Formula & Symmetry & System & Theory & Volume [Å³/atom] & experimental value \\
\hline
Ba2Pd6BP & No. 166 & - & r2SCAN meta-GGA & 19 & - \\
SrPbBr2Cl2 & No. 115 & - & DFT (PBEsol) & 30 & - \\
CeCoIrB2C & No. 22 & - & SG4 & 12 & - \\
FeCoAl2 & No. 139 & - & r2SCAN meta-GGA & 12 & - \\
Rb2RuTe3O12 & R-3m & - & r2SCAN meta-GGA & 14 & - \\
WTi5 & No. 155 & - & MACE-MPA-0 (machine-learned potential) & 17 & - \\
TlCoCrF6 & No. 8 & - & r²SCAN+U & 15 & - \\
CaTiSe2 & No. 166 & - & r2SCAN meta-GGA & 22 & - \\
YMn2GeC & No. 63 & - & r2SCAN meta-GGA & 15 & - \\
Ti8O13 & No. 12 & - & r2SCAN meta-GGA & 11 & - \\
Ba2MoN2 & P-6 & - & r2SCAN meta-GGA & 27 & - \\
TaCo2Ga & No. 123 & - & SCAN & 13 & TaCo2Ga (Fm-3m): volume 12.99 Å³/atom (diffraction) \\
Sc2FePt3Si4 & P-4m2 & - & r2SCAN meta-GGA & 16 & - \\
C12H11NO3 & No. 2 & - & r²SCAN+rVV10 & 9 & - \\
Mg2ScNi9 & No. 166 & (0001) in-plane biaxial strain of +2% & r2SCAN meta-GGA & 13 & - \\
LiPt(SO4)2 & No. 12 & - & r2SCAN meta-GGA & 12 & - \\